orthorhombic GeS: theory against experiment

### Static dielectric constant
| source | value | notes |
|---|---|---|
| r²SCAN0 | 13 | calculated |
| r²SCAN+D4 | 17.2 | calculated |
| HSEsol | 21.1 | calculated |
| r²SCAN+rVV10 | 18 | calculated |
| GGA-PBEsol | 31.1 | calculated |
| r²SCANh | 14 | calculated |
| B3LYP | 9.6 | calculated |
| r²SCAN | 15.1 | calculated |
| GGA-PBE | 19.1 | calculated |
| HSE | 15.5 | calculated |
| r²SCAN and r²SCAN+rVV10 | 18 | calculated |
| PBE0 | 14.9 | calculated |
| DFT-LDA | 33.5 | calculated |
| experiment | 25.1 | along c |

### Band gap
| source | value | notes |
|---|---|---|
| mTASK, on the r²SCAN+rVV10 structure | 1.82 eV | calculated |
| HSE | 1.69 eV | calculated |
| an optimally tuned hybrid with spin-orbit coupling | 1.75 eV | calculated |
| PBEsol0 | 2.37 eV | calculated |
| HISS, on the r²SCAN+rVV10 structure | 1.94 eV | calculated |
| GGA-PBEsol | 0.99 eV | calculated |
| r²SCAN | 1.30 eV | calculated |
| DFT-LDA | 0.98 eV | calculated |
| GW (G0W0 from PBEsol) | 1.40 eV | calculated |
| vdW-DF | 1.36 eV | calculated |
| optB88-vdW | 1.34 eV | calculated |
| HLE17, on the r²SCAN+rVV10 structure | 1.74 eV | calculated |
| PBE0 | 2.40 eV | calculated |
| GW (G0W0 from r²SCAN) | 1.83 eV | calculated |
| experiment | 1.8 eV | orthorhombic |
| experiment | 1.59 eV | single crystal, room-temperature absorption |

### Volume
| source | value | notes |
|---|---|---|
| MS2 | 20.59 Å³/atom | calculated |
| GGA-PBE | 22.03 Å³/atom | calculated |
| r²SCAN | 22.11 Å³/atom | calculated |
| HSE | 21.88 Å³/atom | calculated |
| GGA-PBEsol | 19.57 Å³/atom | calculated |
| vdW-DF3-opt2 | 20.71 Å³/atom | calculated |
| r²SCAN+D3 | 21.58 Å³/atom | calculated |
| optB88-vdW | 22.09 Å³/atom | calculated |
| PBE+rVV10L | 20.81 Å³/atom | calculated |
| PET-OMat (a learned potential that was trained on PBE), at its own relaxed structure and not DFT's | 22.27 Å³/atom | calculated |
| OFR2 | 20.61 Å³/atom | calculated |
| PBE0 | 21.95 Å³/atom | calculated |
| B3LYP | 27.48 Å³/atom | calculated |
| DFT-LDA | 19.02 Å³/atom | calculated |
| experiment | 20.48 Å³/atom | diffraction |
| experiment | 20.54 Å³/atom | diffraction |

### Lattice thermal conductivity at 300 K
| source | value | notes |
|---|---|---|
| Boltzmann equation in PET-OMAD, on a structure that the potential relaxed and DFT didn't, by the Boltzmann equation in a learned potential | 3.12 W/(m K) | calculated |
| Boltzmann equation in r²SCAN+D3 | 5.58 W/(m K) | calculated |
| Boltzmann equation in r²SCAN+rVV10 | 5.73 W/(m K) | calculated |
| r²SCAN+rVV10 | 5.7 W/(m K) | calculated |
| Boltzmann equation in r²SCAN+D4 | 5.64 W/(m K) | calculated |
| experiment | 2 W/(m K) | thermal conductivity, single crystal, 298 K, approximate |

### Heat capacity at 300 K
| source | value | notes |
|---|---|---|
| r²SCAN+rVV10 | 46.4 J/(K mol GeS) | calculated |
| experiment | 47.4 J/(mol K) | heat capacity, 298 K |
| experiment | 11.424 cal/(mol K) | heat capacity, 298 K |
| experiment | 11.42 cal/(mol K) | heat capacity, 298 K |